Computed values

r²SCAN+rVV10 run on Al1 Ga1 In1 Sb3 (Imm2, no. 44) finished: heat capacity at constant volume (50 K) = 55.8 J/(mol K), heat capacity at constant volume (100 K) = 100.2 J/(mol K), heat capacity at constant volume (200 K) = 132.0 J/(mol K), heat capacity at constant volume (298 K) = 141.0 J/(mol K), heat capacity at constant volume (600 K) = 147.6 J/(mol K), heat capacity at constant volume (1000 K) = 148.8 J/(mol K)
r2SCAN run on Dy2OS2 (Pnma) finished: heat capacity at constant volume (50 K) = 28.5 J/(mol K), heat capacity at constant volume (100 K) = 63.5 J/(mol K), heat capacity at constant volume (200 K) = 97.5 J/(mol K), heat capacity at constant volume (298 K) = 110.5 J/(mol K), heat capacity at constant volume (600 K) = 120.5 J/(mol K), heat capacity at constant volume (1000 K) = 123.0 J/(mol K)
r²SCAN+rVV10 run on aluminium thiophosphate (AlPS4) (P-42c, no. 112) finished: heat capacity at constant volume (50 K) = 33.6 J/(mol K), heat capacity at constant volume (100 K) = 63.0 J/(mol K), heat capacity at constant volume (200 K) = 102.6 J/(mol K), heat capacity at constant volume (298 K) = 123.0 J/(mol K), heat capacity at constant volume (600 K) = 141.6 J/(mol K), heat capacity at constant volume (1000 K) = 146.4 J/(mol K)
r2SCAN run on B2 Fe1 Mn1 (Amm2, no. 38) finished: heat capacity at constant volume (50 K) = 3.2 J/(mol K), heat capacity at constant volume (100 K) = 20.4 J/(mol K), heat capacity at constant volume (200 K) = 52.0 J/(mol K), heat capacity at constant volume (298 K) = 70.4 J/(mol K), heat capacity at constant volume (600 K) = 90.4 J/(mol K), heat capacity at constant volume (1000 K) = 96.0 J/(mol K)
r2SCAN run on B1 Ca2 F1 N2 (Pnma, no. 62) finished: heat capacity at constant volume (50 K) = 13.2 J/(mol K), heat capacity at constant volume (100 K) = 49.2 J/(mol K), heat capacity at constant volume (200 K) = 93.6 J/(mol K), heat capacity at constant volume (298 K) = 112.2 J/(mol K), heat capacity at constant volume (600 K) = 133.8 J/(mol K), heat capacity at constant volume (1000 K) = 142.2 J/(mol K)
r²SCAN+rVV10 run on barium copper tin selenide (BaCu2SnSe4) (Ama2, no. 40) finished: heat capacity at constant volume (50 K) = 87.2 J/(mol K), heat capacity at constant volume (100 K) = 149.6 J/(mol K), heat capacity at constant volume (200 K) = 184.0 J/(mol K), heat capacity at constant volume (298 K) = 192.0 J/(mol K), heat capacity at constant volume (600 K) = 197.6 J/(mol K), heat capacity at constant volume (1000 K) = 199.2 J/(mol K)
r²SCAN+U run on As3 Fe1 O9 (Cc, no. 9) finished: heat capacity at constant volume (50 K) = 39 J/(mol K), heat capacity at constant volume (100 K) = 101 J/(mol K), heat capacity at constant volume (200 K) = 186 J/(mol K), heat capacity at constant volume (298 K) = 231 J/(mol K), heat capacity at constant volume (600 K) = 291 J/(mol K), heat capacity at constant volume (1000 K) = 311 J/(mol K)
r²SCAN+rVV10 run on Ba4 Sn1 Te5 (I4, no. 79) finished: heat capacity at constant volume (50 K) = 162 J/(mol K), heat capacity at constant volume (100 K) = 221 J/(mol K), heat capacity at constant volume (200 K) = 242 J/(mol K), heat capacity at constant volume (298 K) = 246 J/(mol K), heat capacity at constant volume (600 K) = 249 J/(mol K), heat capacity at constant volume (1000 K) = 249 J/(mol K)
r2SCAN run on Ag1 F5 Zn1 (P-1, no. 2) finished: heat capacity at constant volume (50 K) = 38.5 J/(mol K), heat capacity at constant volume (100 K) = 81.9 J/(mol K), heat capacity at constant volume (200 K) = 128.8 J/(mol K), heat capacity at constant volume (298 K) = 149.1 J/(mol K), heat capacity at constant volume (600 K) = 167.3 J/(mol K), heat capacity at constant volume (1000 K) = 172.2 J/(mol K)
r2SCAN run on barium hexatitanate (BaTi6O13) (P-1, no. 2) finished: heat capacity at constant volume (50 K) = 44 J/(mol K), heat capacity at constant volume (100 K) = 134 J/(mol K), heat capacity at constant volume (200 K) = 288 J/(mol K), heat capacity at constant volume (298 K) = 372 J/(mol K), heat capacity at constant volume (600 K) = 460 J/(mol K), heat capacity at constant volume (1000 K) = 484 J/(mol K)
r²SCAN+U run on Mn1 O6 Ta1 W1 (P4_2nm, no. 102) finished: heat capacity at constant volume (50 K) = 26.1 J/(mol K), heat capacity at constant volume (100 K) = 71.1 J/(mol K), heat capacity at constant volume (200 K) = 136.8 J/(mol K), heat capacity at constant volume (298 K) = 171.9 J/(mol K), heat capacity at constant volume (600 K) = 207.9 J/(mol K), heat capacity at constant volume (1000 K) = 217.8 J/(mol K)
r2SCAN run on C3 N2 Zr6 (C2/m, no. 12) finished: heat capacity at constant volume (50 K) = 21 J/(mol K), heat capacity at constant volume (100 K) = 82 J/(mol K), heat capacity at constant volume (200 K) = 169 J/(mol K), heat capacity at constant volume (298 K) = 213 J/(mol K), heat capacity at constant volume (600 K) = 256 J/(mol K), heat capacity at constant volume (1000 K) = 267 J/(mol K)
r2SCAN run on Fe1 Ga1 S7 Tb3 (P6_3, no. 173) finished: heat capacity at constant volume (50 K) = 78 J/(mol K), heat capacity at constant volume (100 K) = 168 J/(mol K), heat capacity at constant volume (200 K) = 250 J/(mol K), heat capacity at constant volume (298 K) = 275 J/(mol K), heat capacity at constant volume (600 K) = 293 J/(mol K), heat capacity at constant volume (1000 K) = 296 J/(mol K)
r2SCAN run on MnP-type nickel monosilicide (NiSi) finished: heat capacity at constant volume (50 K) = 4.8 J/(mol K), heat capacity at constant volume (100 K) = 19.2 J/(mol K), heat capacity at constant volume (200 K) = 36.8 J/(mol K), heat capacity at constant volume (298 K) = 43.2 J/(mol K), heat capacity at constant volume (600 K) = 48.0 J/(mol K), heat capacity at constant volume (1000 K) = 49.2 J/(mol K) [lab value: heat capacity 45.63 J/(mol K) (293 K)]
r²SCAN+rVV10 run on B1 O3 Sb1 (Cc, no. 9) finished: heat capacity at constant volume (50 K) = 21.0 J/(mol K), heat capacity at constant volume (100 K) = 41.0 J/(mol K), heat capacity at constant volume (200 K) = 66.0 J/(mol K), heat capacity at constant volume (298 K) = 82.0 J/(mol K), heat capacity at constant volume (600 K) = 106.5 J/(mol K), heat capacity at constant volume (1000 K) = 117.0 J/(mol K)
r2SCAN run on alpha-anhydrous beryllium sulfate (BeSO4) finished: heat capacity at constant volume (50 K) = 10.2 J/(mol K), heat capacity at constant volume (100 K) = 28.8 J/(mol K), heat capacity at constant volume (200 K) = 59.4 J/(mol K), heat capacity at constant volume (298 K) = 83.4 J/(mol K), heat capacity at constant volume (600 K) = 122.4 J/(mol K), heat capacity at constant volume (1000 K) = 138.0 J/(mol K) [lab value: heat capacity 85.8 J/(mol K) (α, tetragonal)]
r2SCAN run on Al18 Mg3 Ta2 (Fd-3m, no. 227) finished: heat capacity at constant volume (50 K) = 87 J/(mol K), heat capacity at constant volume (100 K) = 278 J/(mol K), heat capacity at constant volume (200 K) = 460 J/(mol K), heat capacity at constant volume (298 K) = 515 J/(mol K), heat capacity at constant volume (600 K) = 559 J/(mol K), heat capacity at constant volume (1000 K) = 568 J/(mol K)
r2SCAN run on K2 O19 Si8 Zn2 (C2, no. 5) finished: heat capacity at constant volume (50 K) = 96 J/(mol K), heat capacity at constant volume (100 K) = 220 J/(mol K), heat capacity at constant volume (200 K) = 391 J/(mol K), heat capacity at constant volume (298 K) = 502 J/(mol K), heat capacity at constant volume (600 K) = 663 J/(mol K), heat capacity at constant volume (1000 K) = 728 J/(mol K)
r²SCAN+rVV10 run on Ge3 Se1 Te2 (P3m1, no. 156) finished: heat capacity at constant volume (50 K) = 73.2 J/(mol K), heat capacity at constant volume (100 K) = 120.6 J/(mol K), heat capacity at constant volume (200 K) = 141.0 J/(mol K), heat capacity at constant volume (298 K) = 145.8 J/(mol K), heat capacity at constant volume (600 K) = 148.8 J/(mol K), heat capacity at constant volume (1000 K) = 149.4 J/(mol K)
r2SCAN run on Cs3ZnH5 (I4/mcm) finished: heat capacity at constant volume (50 K) = 78.3 J/(mol K), heat capacity at constant volume (100 K) = 99.0 J/(mol K), heat capacity at constant volume (200 K) = 128.7 J/(mol K), heat capacity at constant volume (298 K) = 152.1 J/(mol K), heat capacity at constant volume (600 K) = 190.8 J/(mol K), heat capacity at constant volume (1000 K) = 209.7 J/(mol K)
r²SCAN+rVV10 run on As2 O1 S1 Sr5 (P4/mmm, no. 123) finished: heat capacity at constant volume (50 K) = 99.0 J/(mol K), heat capacity at constant volume (100 K) = 162.9 J/(mol K), heat capacity at constant volume (200 K) = 200.7 J/(mol K), heat capacity at constant volume (298 K) = 212.4 J/(mol K), heat capacity at constant volume (600 K) = 221.4 J/(mol K), heat capacity at constant volume (1000 K) = 223.2 J/(mol K)
r²SCAN+U run on double perovskite La2CoTiO6 finished: heat capacity at constant volume (50 K) = 34 J/(mol K), heat capacity at constant volume (100 K) = 90 J/(mol K), heat capacity at constant volume (200 K) = 166 J/(mol K), heat capacity at constant volume (298 K) = 202 J/(mol K), heat capacity at constant volume (600 K) = 236 J/(mol K), heat capacity at constant volume (1000 K) = 244 J/(mol K)
r2SCAN run on Ho2O2(CN2) (P-3m1) finished: heat capacity at constant volume (50 K) = 21.7 J/(mol K), heat capacity at constant volume (100 K) = 57.4 J/(mol K), heat capacity at constant volume (200 K) = 102.9 J/(mol K), heat capacity at constant volume (298 K) = 126.0 J/(mol K), heat capacity at constant volume (600 K) = 153.3 J/(mol K), heat capacity at constant volume (1000 K) = 164.5 J/(mol K)
r2SCAN run on RbNdP4O12 (C2/c) finished: heat capacity at constant volume (50 K) = 61 J/(mol K), heat capacity at constant volume (100 K) = 133 J/(mol K), heat capacity at constant volume (200 K) = 229 J/(mol K), heat capacity at constant volume (298 K) = 290 J/(mol K), heat capacity at constant volume (600 K) = 383 J/(mol K), heat capacity at constant volume (1000 K) = 421 J/(mol K)
r²SCAN+rVV10 run on Sr5Si2P6 (Pbam) finished: heat capacity at constant volume (50 K) = 77 J/(mol K), heat capacity at constant volume (100 K) = 177 J/(mol K), heat capacity at constant volume (200 K) = 266 J/(mol K), heat capacity at constant volume (298 K) = 295 J/(mol K), heat capacity at constant volume (600 K) = 316 J/(mol K), heat capacity at constant volume (1000 K) = 321 J/(mol K)
r²SCAN+U run on Mg1 O3 V1 (Cmcm, no. 63) finished: heat capacity at constant volume (50 K) = 10.0 J/(mol K), heat capacity at constant volume (100 K) = 30.5 J/(mol K), heat capacity at constant volume (298 K) = 89.0 J/(mol K), heat capacity at constant volume (600 K) = 113.0 J/(mol K), heat capacity at constant volume (1000 K) = 120.0 J/(mol K)
r2SCAN run on ordered AgIn0.5Al0.5O2 (P-3m1, no. 164) finished: heat capacity at constant volume (50 K) = 18.0 J/(mol K), heat capacity at constant volume (100 K) = 36.0 J/(mol K), heat capacity at constant volume (200 K) = 64.0 J/(mol K), heat capacity at constant volume (298 K) = 78.8 J/(mol K), heat capacity at constant volume (600 K) = 93.6 J/(mol K), heat capacity at constant volume (1000 K) = 97.6 J/(mol K)
r2SCAN run on Cr12 Ga2 S24 Zn3 (I-4m2, no. 119) finished: heat capacity at constant volume (50 K) = 127 J/(mol K), heat capacity at constant volume (100 K) = 418 J/(mol K), heat capacity at constant volume (200 K) = 771 J/(mol K), heat capacity at constant volume (298 K) = 894 J/(mol K), heat capacity at constant volume (600 K) = 988 J/(mol K), heat capacity at constant volume (1000 K) = 1009 J/(mol K)
r2SCAN run on sodium acid fluoride (NaHF2) (R-3m, no. 166) finished: heat capacity at constant volume (50 K) = 15.6 J/(mol K), heat capacity at constant volume (100 K) = 39.6 J/(mol K), heat capacity at constant volume (200 K) = 59.2 J/(mol K), heat capacity at constant volume (298 K) = 67.6 J/(mol K), heat capacity at constant volume (600 K) = 83.6 J/(mol K), heat capacity at constant volume (1000 K) = 92.4 J/(mol K) [lab value: heat capacity 75 J/(mol K) (298 K)]
r²SCAN+U run on Mg8 Mn3 O11 (R-3m, no. 166) finished: heat capacity at constant volume (50 K) = 22 J/(mol K), heat capacity at constant volume (100 K) = 121 J/(mol K), heat capacity at constant volume (200 K) = 323 J/(mol K), heat capacity at constant volume (298 K) = 422 J/(mol K), heat capacity at constant volume (600 K) = 513 J/(mol K), heat capacity at constant volume (1000 K) = 535 J/(mol K)
r2SCAN run on vysotskite (PdS) (P42/m) finished: heat capacity at constant volume (50 K) = 10.0 J/(mol K), heat capacity at constant volume (100 K) = 23.4 J/(mol K), heat capacity at constant volume (200 K) = 38.6 J/(mol K), heat capacity at constant volume (298 K) = 44.2 J/(mol K), heat capacity at constant volume (600 K) = 48.4 J/(mol K), heat capacity at constant volume (1000 K) = 49.4 J/(mol K) [lab value: heat capacity 43.64 J/(mol K) (298.15 K, adiabatic)]
r²SCAN+rVV10 run on bismuth diselenide (BiSe2) (C2/m, no. 12) finished: heat capacity at constant volume (50 K) = 38.1 J/(mol K), heat capacity at constant volume (100 K) = 59.1 J/(mol K), heat capacity at constant volume (200 K) = 69.9 J/(mol K), heat capacity at constant volume (298 K) = 72.6 J/(mol K), heat capacity at constant volume (600 K) = 74.4 J/(mol K), heat capacity at constant volume (1000 K) = 74.7 J/(mol K)